With r2SCAN+rVV10, we obtain for YNi4Al (Cmmm) a calculated E_gap of 0.00 eV. With HSE06, we obtain for Mg3BeAl8O16 (P6_3mc) a calculated E_gap of 7.27 eV. Calculations on LiSnSe2 (P-1) with HSE06 yield a calculated E_gap of 1.96 eV. With r2SCAN+rVV10, we obtain for SbF3 (P4/nmm) a calculated E_gap of 3.95 eV. In experiments on SbF3 (Ama2), the optical gap is 4.3 eV (UV-vis-NIR absorption edge). With HSEsol, we obtain for the Ir8Cu(110) surface (I4/mmm) (22.9 Å film) a calculated E_gap of 0.00 eV. With HISS, we obtain for Pu2Pt2Pb (P4/mbm) a calculated E_gap of 0.00 eV. Calculations on LuAuO2 (R-3m) with HSE06 yield a calculated E_gap of 3.62 eV. With HSE06, we obtain for Fr2LiTlF6 (Fm-3m) a calculated E_gap of 5.16 eV. Calculations on SeS2 (C2) (+0.5% uniaxial strain along [010]) with HSE06+D3(BJ) yield a calculated E_gap of 2.37 eV. With r²SCAN, we obtain for Ta2V3Si (R-3m) a calculated E_gap of 0.00 eV. With r2SCAN+U, we obtain for VSb2O5 (Pnma) a calculated E_gap of 2.38 eV. With HSE06, we obtain for TaMoO5 (Pmma) a calculated E_gap of 0.00 eV.